First-principles data

With HISS, we obtain for C49 ZrSi2 (ε_biax = -3% in the (001) plane) a lowest zone-center optical phonon frequency (negative if imaginary) of 163.8 cm⁻¹.
With r²SCAN+rVV10, we obtain for orthorhombic BaSrTa2O7 (barium strontium tantalum oxide) (Immm) a theoretical density of 7.39 g/cm^3, a signed distance to the hull of all other phases (positive above) of -8 meV atom⁻¹ and a cohesive energy of 7.09 eV atom⁻¹.
With r2SCAN meta-GGA, we obtain for PdRhIrS4 (Imma) a Pd 4d orbital occupancy per atom of 9.0, an occupied Pd 4d band centre relative to EF of -2.83 eV, a Rh 4d orbital occupancy per atom of 7.9, an occupied Rh 4d band centre relative to EF of -2.87 eV, an Ir 5d orbital occupancy per atom of 7.5 and an occupied Ir 5d band centre relative to EF of -3.23 eV.
Calculations on calcium dissolved at low concentration in tetragonal SrAu2Si2 (strontium gold silicide) (I4/mmm) with r2SCAN meta-GGA (remark: it replaces Sr; with a chemical potential of -1.89 eV for the replaced atom) yield a solution energy relative to the elemental solute of -1.79 eV.
Calculations on a gallium self-interstitial in trigonal InGa3N4 (indium gallium nitride) (P3m1) (in equilibrium with the competing phases the host would decompose into) with r²SCAN with HSE06 band edges (remark: further charges may be stable) yield a ΔHf (EF = E_VBM + Eg/2) of 4.68 eV.
Calculations on tetragonal Cr-Al compound CrAl3 (I4/mmm) with r2SCAN meta-GGA yield a cell volume per atom of 14.8 Å^3/atom.
With r2SCAN meta-GGA, we obtain for tetragonal Sr-Ir-Pd-Sn compound Sr2IrPd3Sn4 (P-4m2) a density of electronic states at εF of 0.51 per eV per atom.
With r2SCAN meta-GGA, we obtain for cubic Mn-Ni-Zn-Ga compound MnNiZnGa (F-43m) a Ga 4s orbital occupancy per atom of 1.4, an occupied Ga 4s band centre relative to EF of -7.70 eV, a Ga 4p orbital occupancy per atom of 3.1 and an occupied Ga 4p band centre relative to EF of -4.01 eV.
With r2SCAN meta-GGA, we obtain for tetragonal Sr-In-Ga compound SrIn3Ga (I4mm) a Sr-4d N(EF) per eV per Sr atom of 0.14, an In-5s N(EF) per eV per In atom of 0.046, an In-5p N(EF) per eV per In atom of 0.15, a Ga-4s N(EF) per eV per Ga atom of 0.029 and a Ga-4p N(EF) per eV per Ga atom of 0.17.
Calculations on Pd(001) on a SrVO3(110) substrate with r²SCAN+rVV10 yield a work of separation of 1.37 J/m², a metal–substrate work of adhesion Wa (not exceeding 2σ_metal) of 1.37 J/m², a Young contact angle θY of 110 ° and a film–substrate separation of 1.64 angstrom.
Calculations on monoclinic CuTaO3 (copper tantalum oxide) (C2/m) with HSE06 hybrid DFT yield a calculated minimum direct band gap of 2.93 eV, a calculated band gap including spin-orbit coupling of 2.85 eV and a calculated min. direct gap (incl. SOC) of 2.89 eV. In the lab, CuTaO3 (R-3c) shows a band gap of 2.23 eV (powder, diffuse reflectance).
With r2SCAN meta-GGA, we obtain for rhombohedral Ca-Pt-Ag compound Ca4Pt2Ag (R-3m) a reflectance dip wavelength of 420 nm and a reflectance at the dip of 31 %.
Calculations on Sr2As2O7 (C2/m) with r2SCAN meta-GGA yield a r2SCAN band gap without spin-orbit coupling of 4.32 eV.
Calculations on hexagonal Hf-Mn-Ir compound Hf2Mn3Ir (P63/mmc) with r2SCAN meta-GGA yield a shear modulus of 86 GPa and a Young's modulus of 212 GPa.
With r2SCAN meta-GGA, we obtain for orthorhombic La-Au-Zn compound LaAuZn3 (Cmcm) an elastic constant C44 of 35.1 GPa, an elastic constant C55 of 18.9 GPa and an elastic constant C66 of 17.1 GPa.
Calculations on La on Hf's site next to Sc on Hf's site in HfZrO4 (Pc) (an ordered alloy) with r2SCAN meta-GGA yield an E_bind ((La(Hf)-Sc(Hf))^-2 formed from La(Hf)^-1 + Sc(Hf)^-1, positive means attraction) of -0.08 eV.